Calculated properties

CoAl (cobalt monoaluminide) (Pm-3m), lattice parameters set to RuAl values
functional: GGA-PBEsol
density of states within about 0.2 eV of the Fermi level: 0.579 states/eV per atom
mean Fermi velocity: 2.701 10⁵ m/s
largest spin moment on one atom: 0.000 μB
Drude plasma energy (mean over directions): 3.693 eV
resistivity times mean free path, ρλ (mean over directions): 17.82 10⁻¹⁶ Ω m²

C54 TiSi2 (Fddd), +2% biaxial strain in the (001) plane
functional: BLYP
density of states within about 0.2 eV of the Fermi level: 0.381 states/eV per atom
energy relative to the unstrained cell: 8.325 meV/atom
mean in-plane stress, positive in tension: 4.236 GPa

MoNbTaC2 (R3m), lattice parameters set to ZrNbMoC2 values
functional: GGA-PBEsol
density of states within about 0.2 eV of the Fermi level: 0.571 states/eV per atom
Drude plasma energy (mean over directions): 5.489 eV
Drude plasma energy (in the basal plane): 5.205 eV
Drude plasma energy (along c): 6.016 eV
resistivity times mean free path, ρλ (mean over directions): 8.700 10⁻¹⁶ Ω m²
resistivity times mean free path, ρλ (in the basal plane): 9.454 10⁻¹⁶ Ω m²

CsCl-type RuSi (Pm-3m)
functional: r²SCAN
density of states within about 0.2 eV of the Fermi level: 0.108 states/eV per atom
Drude plasma energy (mean over directions): 5.730 eV
resistivity times mean free path, ρλ (mean over directions): 18.02 10⁻¹⁶ Ω m²

AlB2-type zirconium boride
functional: r²SCAN
density of states within about 0.2 eV of the Fermi level: 0.095 states/eV per atom
shear modulus (Hill average): 239.6 GPa
Young's modulus (Hill average): 540.9 GPa
elastic constant C11: 581.3 GPa
elastic constant C12: 52.33 GPa
elastic constant C13: 120.4 GPa
experiment: shear modulus 220 GPa (ceramic, >95% dense), Young's modulus 503 GPa (297 K), C11 567.8 GPa (single crystal, 300 K), C12 56.9 GPa (single crystal, 300 K), C13 120.5 GPa (single crystal, 300 K)

NiCoGeSi (Pmm2)
functional: GGA-PBE
remark: doubtful: it relaxed to a cell whose proportions differ from the given one's by over 8%
density of states within about 0.2 eV of the Fermi level: 0.570 states/eV per atom
mean Fermi velocity: 2.954 10⁵ m/s

rock-salt LaTe (Fm-3m), (001) surface, 16.2 Å film
functional: RPBE
density of states within about 0.2 eV of the Fermi level: 0.571 states/eV per atom

Cr2S2Se, two-dimensional crystal, 2L, parallel orientation, S eclipsing S
functional: DFT-LDA
density of states within about 0.2 eV of the Fermi level: 0.767 states/eV per atom
spin polarisation near the Fermi level: 22.75 %
largest spin moment on one atom: 1.911 μB

CsCl-type AlIr, -1.5% (001) biaxial strain
functional: r²SCAN
density of states within about 0.2 eV of the Fermi level: 0.278 states/eV per atom
Drude plasma energy (mean over directions): 4.535 eV
Drude plasma energy (in the basal plane): 4.306 eV
Drude plasma energy (along c): 4.960 eV
resistivity times mean free path, ρλ (mean over directions): 18.84 10⁻¹⁶ Ω m²
resistivity times mean free path, ρλ (in the basal plane): 28.25 10⁻¹⁶ Ω m²

NiCoSrBaO5 (Pmmm), P = 4 GPa
functional: GGA-PBE
density of states within about 0.2 eV of the Fermi level: 0.760 states/eV per atom
spin polarisation near the Fermi level: -87.66 %
largest spin moment on one atom: 2.294 μB

W (wolfram) (Im-3m), -2% (111) biaxial strain
functional: GGA-PBE
density of states within about 0.2 eV of the Fermi level: 0.459 states/eV per atom
mean Fermi velocity: 8.411 10⁵ m/s
Drude plasma energy (mean over directions): 8.017 eV
Drude plasma energy (in the basal plane): 8.028 eV
Drude plasma energy (along c): 7.995 eV
resistivity times mean free path, ρλ (mean over directions): 7.598 10⁻¹⁶ Ω m²
experiment: W (Im-3m): product of resistivity and mean free path 10.1 10⁻¹⁶ Ω m² (film, by Fuchs' model, Fuchs-Sondheimer fit of resistivity against thickness); unstrained W (Im-3m): plasma energy 6.2 eV (295 K, Drude fit), plasma energy 6.41 eV (Drude fit by eye to infrared optical constants), plasma energy 7 eV (infrared surface-wave interferometry)

SnMoSe4 (P2/m)
functional: r²SCAN
density of states within about 0.2 eV of the Fermi level: 0.494 states/eV per atom

VMoC2 (P-3m1)
functional: revPBE
density of states within about 0.2 eV of the Fermi level: 0.772 states/eV per atom
mean Fermi velocity: 2.932 10⁵ m/s

NbTaCN (P3m1)
functional: WC
density of states within about 0.2 eV of the Fermi level: 0.605 states/eV per atom
mean Fermi velocity: 3.354 10⁵ m/s

L12 trinickel silicide, +1.6% [111] uniaxial strain
functional: DFT-LDA
remark: doubtful
density of states within about 0.2 eV of the Fermi level: 0.444 states/eV per atom

InLi2Mg (Fm-3m)
functional: GGA-PBEsol
density of states within about 0.2 eV of the Fermi level: 0.300 states/eV per atom
mean Fermi velocity: 10.12 10⁵ m/s
shear modulus (Hill average): 23.48 GPa
Young's modulus (Hill average): 57.01 GPa
elastic constant C11: 45.00 GPa
elastic constant C12: 27.34 GPa

Sn2CaSb2 (P-3m1)
functional: GGA-PBE
density of states within about 0.2 eV of the Fermi level: 0.531 states/eV per atom

rock-salt scandium monoantimonide
functional: LDA (VWN)
density of states within about 0.2 eV of the Fermi level: 0.187 states/eV per atom
mean Fermi velocity: 6.684 10⁵ m/s
Drude plasma energy (mean over directions): 3.028 eV
resistivity times mean free path, ρλ (mean over directions): 37.02 10⁻¹⁶ Ω m²

MgZrRuGa (F-43m), (110) surface, 6.8 Å film
functional: GGA-PBEsol
density of states within about 0.2 eV of the Fermi level: 0.752 states/eV per atom

NiSO, sheet, two layers, turned 180°, O over O
functional: rev-vdW-DF2
density of states within about 0.2 eV of the Fermi level: 0.424 states/eV per atom
binding energy of the two layers: 0.638 J/m²

Ga2La (P6/mmm), lattice parameters set to YGa2 values
functional: SCAN
density of states within about 0.2 eV of the Fermi level: 0.513 states/eV per atom
mean Fermi velocity: 4.826 10⁵ m/s

Ta2Si (ditantalum silicide) (I4/mcm), P = 16 GPa
functional: DFT-LDA
density of states within about 0.2 eV of the Fermi level: 0.538 states/eV per atom

LaI (P63/mmc)
functional: r²SCAN
density of states within about 0.2 eV of the Fermi level: 0.481 states/eV per atom
mean Fermi velocity: 3.752 10⁵ m/s

Pb2CdS2Se (I4/mmm)
functional: GGA-PBEsol
density of states within about 0.2 eV of the Fermi level: 0.029 states/eV per atom